{"compound": "PtPdNb6", "space_group": "I4/mmm", "method": "DFT-r2SCAN", "ε_2^inter(3 eV)": 15, "ε_2^inter(5 eV)": 14}
{"compound": "VLiHP3O10", "space_group": "P2/c", "method": "r²SCAN+U", "depth of the opposite-spin VBM below the overall VBM [eV]": 1.97, "CBM offset between the two spin channels [eV]": 1.25}
{"compound": "Sc5SeS4", "space_group": "R-3m", "method": "DFT-r2SCAN", "wavelength of the reflectance dip [nm]": 420, "dip reflectance [%]": 3}
{"compound": "RuNiCaB2", "space_group": "I-4m2", "method": "DFT-r2SCAN", "volume [Å^3/atom]": 13.7}
{"compound": "Tc2AmO8", "space_group": "P-3m1", "method": "DFT-HSE06", "theoretical energy gap for one spin direction [eV]": 4.44}
{"compound": "Nd2TiVO6", "space_group": "C2/c", "system": "(10-1) surface", "method": "DFT-r2SCAN", "remark": "4f levels left out", "surface ionisation energy [eV]": 3.26}
{"compound": "24R-silicon carbide", "space_group": "R3m", "system": "substitutional aluminum on the silicon site (AlSi), 3a position with (x, y, z) = (0, 0, 0.71)", "method": "DFT-HSE06", "remark": "further charges may be stable", "transition level ε(0/−) measured from the VBM [eV]": 0.35, "transition level ε(0/−) measured down from the CBM [eV]": 2.26, "experimental value": "SiC (6H, P63mc): defect level above the valence band = 0.257 eV (for Al, acceptor, optical ionisation energy), defect level above the valence band = 240 meV (for Al, acceptor, Si site)"}
{"compound": "Ni4B3", "space_group": "Pnma", "method": "the RPA on the volume (on r²SCAN's orbitals)", "volume in the random-phase approximation [Å^3/atom]": 8.40, "experimental value": "volume = 8.36 Å³/atom (diffraction)"}
{"compound": "Ag2CaSiTe4", "space_group": "I-42m", "method": "HSE06 + SOC", "intrinsic Seebeck coefficient at 900 K [uV/K]": 147}
{"compound": "Sr2SOCl2", "space_group": "C2", "method": "DFT (LDA)", "remark": "doubtful", "reciprocal of the direction-averaged inverse hole effective mass [mₑ]": 1.764}
{"compound": "Ba2CaSi4B2O14", "space_group": "I-42m", "system": "electrons", "method": "r²SCAN + SOC", "peak thermoelectric power factor per relaxation time at 300 K [×10¹⁰ W/(m K² s)]": 3.0, "peak thermoelectric power factor per relaxation time at 600 K [×10¹⁰ W/(m K² s)]": 8.3, "peak thermoelectric power factor per relaxation time at 900 K [×10¹⁰ W/(m K² s)]": 14}
{"compound": "CuRhS2O8(001) slab", "space_group": "C2/m", "system": "terminated by a half-occupied layer of Cu, with O beneath", "method": "DFT-r2SCAN", "surface formation energy [J/m2]": 0.50}
{"compound": "SnTlCsSe3", "space_group": "C2/m", "method": "r²SCAN+rVV10", "effective electron mass in the b direction [mₑ]": 0.68, "effective mass of electrons at an angle of 6° to the crystallographic c axis [mₑ]": 0.85, "effective mass of conduction electrons along a direction inclined 6° to the reciprocal lattice vector a* [mₑ]": 2.2}
{"compound": "GeH on PbBi2Te4", "method": "HSE06 with r²SCAN's spin-orbit shift", "theoretical E_g(GeH) [eV]": 1.95}
{"compound": "PdNaKS2", "space_group": "Cmc21", "system": "neutral palladium-site vacancy (VPd), 50-atom supercell", "method": "AK13", "theoretical HOMO-LUMO energy gap ΔE_HL [eV]": 0.000}
{"compound": "manganosite (manganese monoxide)", "method": "DFT-HSE06", "theoretical E_g (direct) [eV]": 3.66}